DFT results

According to HSE06, β-K2SO4-type rubidium tetrabromozincate has a theoretical minimum vertical gap between the valence and conduction bands of 4.94 eV and a theoretical fundamental gap including spin–orbit effects of 4.84 eV.

At the r2SCAN level, Nb3Ir (Pm-3n) shows an interband ε2 at 0.5 eV of 76, an interband ε2 at 0.75 eV of 76, an interband ε2 at 1 eV of 66, an interband ε2 at 1.25 eV of 46, an interband ε2 at 1.5 eV of 43 and an interband ε2 at 2 eV of 35.

According to r2SCAN+rVV10, Pb₇SeCl₁₂ (R-3, #148) has a ΔHf of -1.3 eV/atom.

According to r2SCAN+rVV10 and r2SCAN, SiTeS (P2₁/c, #14) has a frequency of the strongest IR mode of 427 cm^-1, an infrared intensity IIR of the strongest IR-active phonon of 394 km/mol, a total infrared absorption intensity of 964 km/mol and a highest polar LO phonon frequency of 573 cm^-1.

At the HSE06 level, ZrGaAl₂ (P4/mmm, #123) shows a ΔHf of -0.5 eV/atom.

At the HSEsol level, thiospinel CuRh₂S₄ shows an atomic volume of 16 Å^3/atom. As measured, CuRh2S4 (Fd-3m) has a volume of 16.76 Å³/atom (diffraction).

At the r2SCAN+rVV10 level, C₂₀H₂₀AsF₆O₄S₈ (P-1, #2) shows a C 2p PDOS at EF (states/eV/C atom) of 0.066, a H 1s PDOS at EF (states/eV/H atom) of 0.001, an As 4s PDOS at EF (states/eV/As atom) of 0.00, an As 4p PDOS at EF (states/eV/As atom) of 0.00, an O 2p PDOS at EF (states/eV/O atom) of 0.047 and a S 3p PDOS at EF (states/eV/S atom) of 0.24.

According to r2SCAN+D3, Zn₂PN₃ (Cmc2₁, #36) has a ΔHf of -0.6 eV/atom.

At the r2SCAN+rVV10 level, MnPSe₃ (manganese phosphorus triselenide) (C2/m, #12) shows a Mn root mean square displacement (1D RMSD) at 0 K of 0.054 Å, a P root mean square displacement (1D RMSD) at 0 K of 0.047 Å and a Se root mean square displacement (1D RMSD) at 0 K of 0.045 Å.

According to r2SCAN, ZrPdAl (P63/mmc) has a c-axis resistivity scaling figure of merit (ρ0λ) of 9.847 10⁻¹⁶ Ω m².

According to r2SCAN, LiMnNpO₆ (P4₂nm, #102) has an E above hull of 99 meV atom⁻¹, a crystal binding energy relative to isolated atoms of 5.23 eV/atom, a ρ_calc of 6.68 g/cm³ and a ΔEf with SOC of -2.365 eV/atom.

According to r2SCAN, La₂Ag₄InSn₃ (P-4m2, #115) has a mean atoms-in-molecules (AIM) basin volume for La of 25.1 Å^3, a mean atoms-in-molecules (AIM) basin volume for Ag of 22.9 Å^3, a mean atoms-in-molecules (AIM) basin volume for In of 23.8 Å^3 and a mean atoms-in-molecules (AIM) basin volume for Sn of 26.4 Å^3.

At the r2SCAN with HSE06 band edges level, Hfᵢ in Ba₂Hf₃O₈ (C2/m, #12) (remark: further charges may be stable) shows a charge-state transition level (3+/4+) referenced to the VBM of 3.95 eV, a charge-state transition level (3+/4+) under the CBM of 1.76 eV, a charge-state transition level (2+/3+) referenced to the VBM of 4.86 eV and a charge-state transition level (2+/3+) under the CBM of 0.84 eV.

According to r2SCAN+rVV10, TaNi₆Cu₅ (P2/m, #10) has a density of states N(E) averaged over approximately EF ± 0.4 eV of 0.602 states/eV per atom.

At the r2SCAN+rVV10 level, the (001) facet of HgIBr (mercury(II) bromide iodide) (Cmc2₁, #36) shows a surface energy γ of 0.1 J/m^2.

At the WC level, Ag₂AuSn₂ (P3m1, #156) (at 3 GPa) shows an atomic volume of 21 Å^3/atom.